Calculated properties

r²SCAN+rVV10 predicts that Ca3SbP [No. 63] has a field gradient Vzz (Sb) of 10.4 ×10²¹ V/m², a field gradient's asymmetry (Sb) of 0.90, a quadrupole coupling size (Sb) of 136 MHz, a highest NQR line (Sb) of 36.6 MHz, a field gradient Vzz (P) of -1.06 ×10²¹ V/m² and a field gradient's asymmetry (P) of 0.65. r²SCAN predicts that Sc4Pt2Cu3 [No. 164] has a states at the Fermi level per eV per atom of its element (Sc 3d) of 0.79, a states at the Fermi level per eV per atom of its element (Pt 5d) of 0.15 and a states at the Fermi level per eV per atom of its element (Cu 3d) of 0.082. r²SCAN gives Zr2TiRu3 [No. 123] a field gradient Vzz (Zr) of -0.12 ×10²¹ V/m², a field gradient's asymmetry (Zr) of 0.00, a quadrupole coupling size (Zr) of 0.516 MHz, a highest NQR line (Zr) of 0.155 MHz, a field gradient Vzz (Ti) of -0.68 ×10²¹ V/m² and a field gradient's asymmetry (Ti) of 0.00. GGA-PBEsol gives Cu substituting for Ta in M-YTaO4 [C2/c] (12.5% Cu) a net spin moment of the cell of 2 μB and a largest spin moment on one atom of 0.555 μB. DD-RSH-CAM predicts that AgAlGeO4 [No. 82] has a calculated band gap of 5.86 eV. r²SCAN+U gives Mn2PtO6 [No. 150] an electron density of states mass of 2.2 m_e, an effective density of conduction states at 300 K of 8.4e+19 per cm³, a distance to the next conduction band of its spin of 0.05 eV, a distance to the conduction bottom of the other spin of 0.23 eV, a hole mass of 6.1 m_e and a hole density of states mass of 6.0 m_e. r²SCAN predicts that Sr2CaAg [No. 62] has a mean Bader basin volume (Sr) of 29.6 Å³, a mean Bader basin volume (Ca) of 37.4 Å³ and a mean Bader basin volume (Ag) of 64.3 Å³. r²SCAN gives the (02-21) surface of Cu3VSeS3 [R3m] (ending in 3 Cu over S) a work function of 5.83 eV. GGA-PBEsol gives Hf2ZrRh [P4/mmm] a formation energy of -0.45 eV/atom. r²SCAN predicts that corundum-type Mg4Ta2O9 [No. 165] has a bulk modulus of 163 GPa. BEEF-vdW gives Ga3Al2BAs6 [No. 156] a lowest optical phonon at the zone centre (negative if imaginary) of 38.73 cm⁻¹. GGA-PBEsol predicts that La2BC [No. 12] has a bulk modulus of 37 GPa. GGA-PBEsol gives HfTiAl2 [No. 123] (under +1.5% shear between [001] and [110]) a lowest optical phonon at the zone centre (negative if imaginary) of 209.7 cm⁻¹. r²SCAN+rVV10 gives ZB InAs (remark: without LO-TO splitting) a highest zone-center phonon frequency of 214 cm-1. In experiments on it, the highest zone-centre phonon is 221.8 cm⁻¹ (polycrystal, 295 K, micro-Raman). r²SCAN predicts that In3Al2PSb4 [Cm] has a volume of 30.5 Å³/atom. r²SCAN+rVV10 with HSE06 band edges predicts that the V_Ga defect in C8H14ClGaN6S2 [No. 2] (in equilibrium with the host's decomposition products) has a formation energy with Fermi level at valence band top (charge 0) of 3.59 eV and a formation energy with Fermi level at valence band top (charge -1) of 4.38 eV. r²SCAN predicts that BaSrLaBiO6 [No. 2] has a density of 6.73 g/cm³, an energy above competing phases of 11 meV/atom and a cohesive energy of 5.30 eV/atom. r²SCAN gives RhPt6Au [P4/mmm] a formation energy of 0.01 eV/atom. r²SCAN predicts that CrCmO4Cl [No. 12] has a formation energy of -2.46 eV/atom. r²SCAN gives the (01-18) AcGaO3 surface [No. 167] a surface energy of 1.35 J/m2. r²SCAN predicts that La3RuTl [P63/m] has a quadrupole coupling size (Ru) of 189 MHz, a highest NQR line (Ru) of 56.8 MHz, a field gradient Vzz (Tl) of -9.41 ×10²¹ V/m² and a field gradient's asymmetry (Tl) of 0.00. r²SCAN predicts that Pd2PtCu [No. 65] has a states at the Fermi level of 0.97 per eV per atom. r²SCAN gives Mo5NiIr4 [No. 123] a magnetisation of 0.048 T and a spin polarisation at Fermi level of 13 %. r²SCAN gives Mg2Ni3P [R-3m] a highest phonon energy of 49 meV. HSE predicts that C on S's site next to O on S's site in 2H-WS2 [P63/mmc] (remark: C_S–O_S(-1) has its parts in two layers) has a net spin moment (charge -1) of 1 μB. r²SCAN predicts that ZrPd6Zn5 [No. 65] has a bulk modulus of 158 GPa. r²SCAN shifted to the HSE06 gap gives ZnPtF6 [No. 163] a refractive index at 589 nm (across c) of 1.75 and a refractive index at 589 nm (along c) of 1.77. GGA-PBEsol gives CsRb5Au2C8N8 [No. 1] (remark: doubtful: the cell isn't fully relaxed) a formation energy of -0.13 eV/atom. r²SCAN gives PdPtAgAl [No. 99] an elastic constant (C11) of 258 GPa, an elastic constant (C12) of 107 GPa, an elastic constant (C13) of 131 GPa, an elastic constant (C33) of 202 GPa, an elastic constant (C44) of 69.5 GPa and an elastic constant (C66) of 48.0 GPa. r²SCAN predicts that ThNi2H2 [P6/mmm] (remark: metallic, and in good metals electrons carry most of the heat) has an electronic thermal conductivity by Wiedemann Franz at 300 K of 41 W/(m K), a bulk over shear modulus of 5.04, a longitudinal sound speed of 4.15 km/s, a transverse sound speed of 1.65 km/s, a mean sound speed of 1.86 km/s, a Debye temperature of 247 K and a minimum lattice thermal conductivity of 0.82 W/(m K). TASK predicts that GaInSbAs [No. 1] has a median energy of the optical transitions of 4.016 eV. r²SCAN+rVV10 predicts that C5H10N3O4P [No. 2] has a field gradient Vzz (P) of -3.91 ×10²¹ V/m² and a field gradient's asymmetry (P) of 0.40.